Calculated properties

We ran r²SCAN on Os₅TaTh₂O₂ (I4/mmm, no. 139) and found that its cell volume per atom is 17.3 Å³ per atom.

We ran MACE-MPA-0 (machine-learned potential) on cesium niobate (R3m, no. 160) and found that its cell volume per atom is 16.0 Å³ per atom. In experiments on CsNbO3 (P21/c), the volume is 18.67 Å³/atom (diffraction).

We ran r²SCAN on full-Heusler GaVRu₂ and found that its cell volume per atom is 13.3 Å³ per atom.

When BiCu₂Ca₂Sb (P4̄m2, no. 115) (superlattice with 1/1 periodicity) is calculated with r²SCAN, the cell volume per atom is 23.6 Å³ per atom.

We ran r²SCAN on Zr₂HfLu (Cmmm, no. 65) and found that its cell volume per atom is 24.1 Å³ per atom.

When antifluorite lithium oxide is calculated with WC, the cell volume per atom is 8.4 Å³ per atom. Experimentally, it has a volume of 8.19 Å³/atom (diffraction).

We ran r²SCAN+rVV10 on Mn₄Tl₄KCs₇Br₈Cl₁₆ (C2, no. 5) and found that its cell volume per atom is 31.2 Å³ per atom.

When VNbAcO₆ (C2, no. 5) is calculated with r²SCAN+U, the cell volume per atom is 14.0 Å³ per atom.

We ran r²SCAN on MgAc₂GeO₆ (P4/mmm, no. 123) and found that its cell volume per atom is 12.3 Å³ per atom.

We ran PBEsol on KSePTe (Cc, no. 9) and found that its cell volume per atom is 35.7 Å³ per atom.

When YBa (P3̄m1, no. 164) is calculated with LDA, the cell volume per atom is 38.1 Å³ per atom.

We ran HSE06 on NbTa₅C₄ (P4/m, no. 83) (under 6 GPa) and found that its cell volume per atom is 11.7 Å³ per atom.

We ran r²SCAN+rVV10 on In₂CdCsCl₅ (I4/mcm, no. 140) and found that its cell volume per atom is 29.5 Å³ per atom.

When Sr3Lu4O9 (R32) is calculated with r²SCAN, the cell volume per atom is 15.3 Å³ per atom.

We ran PBEsol on AlRh₇ (Fm3̄m, no. 225) and found that its cell volume per atom is 13.5 Å³ per atom.

We ran r²SCAN on Os₃Mn₄Tc (P6̄m2, no. 187) and found that its cell volume per atom is 13.7 Å³ per atom.

When Al₃Ga₂InP₆ (P4̄m2, no. 115) is calculated with PBEsol, the cell volume per atom is 21.1 Å³ per atom.

When Na₃VSiO₇B (P2₁/m, no. 11) is calculated with r²SCAN+U, the cell volume per atom is 11.6 Å³ per atom.

When ZnBe₃Se₄ (P4̄3m, no. 215) (under 10 GPa) is calculated with r²SCAN, the cell volume per atom is 16.7 Å³ per atom.

When MgCe₄N₅ (I4/mmm, no. 139) is calculated with r²SCAN, the cell volume per atom is 15.3 Å³ per atom.

We ran r²SCAN on MnAg₆F₁₂ (R3̄, no. 148) and found that its cell volume per atom is 14.5 Å³ per atom.

When a random solid solution of (Ag₀.₆₂₅Cu₀.₃₇₅)₂CdSiS₄ (Pmn2₁, no. 31) is calculated with r²SCAN, the cell volume per atom is 21.0 Å³ per atom.

We ran r²SCANh on Zn3Si2As6H4 (I-42d) and found that its cell volume per atom is 18.3 Å³ per atom.

We ran r²SCAN+U on vanadium(III) oxyfluoride (P2₁2₁2₁, no. 19) and found that its cell volume per atom is 10.0 Å³ per atom.